Simulation summary

compound; space group; system; theory; average volume per atom [Å³/atom]; experiment
GdSbSc; P4/nmm; -; r2SCAN+rVV10; 26; -
Na4C2N4H2(CN2); C2; -; r²SCAN; 12; -
Co2MoRu4W; P-6m2; 1/1 superlattice; MACE-MPA-0 (machine-learned potential); 14; -
AuPS4; P4_2/mcm; -; r²SCAN; 32; AuPS4 (P-1): volume 26.50 Å³/atom (diffraction)
Br2Cd3Se2; P-4m2; -; r2SCAN+D4; 31; -
D022 titanium trialuminide; I4/mmm; -; PBE; 16; -
Sr3IrN3; P63/m; -; PBE; 20; -
thiophosphoryl trifluoride (PSF3); R3m; -; r2SCAN+D4; 22; -
Sr2CeSnO6; P4/mmm; at 9 GPa; PBEsol; 14; -
BaI4K2; Fd-3m; -; r²SCAN; 55; -
Ac4O5Te; P-3m1; -; HSE06; 21; -
perovskite potassium tantalum oxide; -; +0.75% (001) biaxial strain; PBEsol; 13; unstrained KTaO3 (Pm-3m): volume 12.69 Å³/atom (298 K, diffraction)
O2RbTl; R-3m; -; HSE06; 17; -
Po7Rb2Sn2; P4/mbm; -; r2SCAN+rVV10; 43; -
Ba3O6PtV; R-3c; -; PBE+U; 16; -
BiBrMg2; R-3m; -; r²SCAN; 29; -
hexagonal close-packed lutecium; -; -; PET-OMAD-S (machine-learned potential); 27; volume 29.50 Å³/atom (diffraction)
AlSb; F-43m; -; WC; 30; volume 28.86 Å³/atom (diffraction)
SiTeTh; I4/mmm; -; r2SCAN+rVV10; 27; -
B2GeO5; P3_221; -; r²SCAN; 12; -
AlFeNi2; P4/mmm; ε_[001] = -1.5%, uniaxial; PBE; 12; -
ordered Ba0.5Sr0.5Al4; Cmmm; -; LDA; 22; -
CsLiPt; P63/mmc; -; r²SCAN; 29; -
zinc-blende Si0.5Ge0.5; -; -1% (001) biaxial strain; PBEsol; 21; -
VZn3; Pm-3m; at 4 GPa; LDA; 12; VZn3 (Pm-3m) at ambient pressure: volume 14.24 Å³/atom (diffraction)
W; Im-3m; -; PBEsol; 16; volume 15.85 Å³/atom (298 K, diffraction)
As6K4Mn7; P-4m2; -; r²SCAN; 23; -
KCu3Te2; C2/m; -; r²SCAN; 23; volume 23.66 Å³/atom (diffraction)
MnO6Te2; P2_1/c; -; PBE; 15; -
Al16Cu7; Fm-3m; -; r²SCAN; 16; -
Ge4Mo3Sc2; Pnma; -; r²SCAN; 16; -
Al2CuRu3; P-3m1; -; PBEsol; 13; -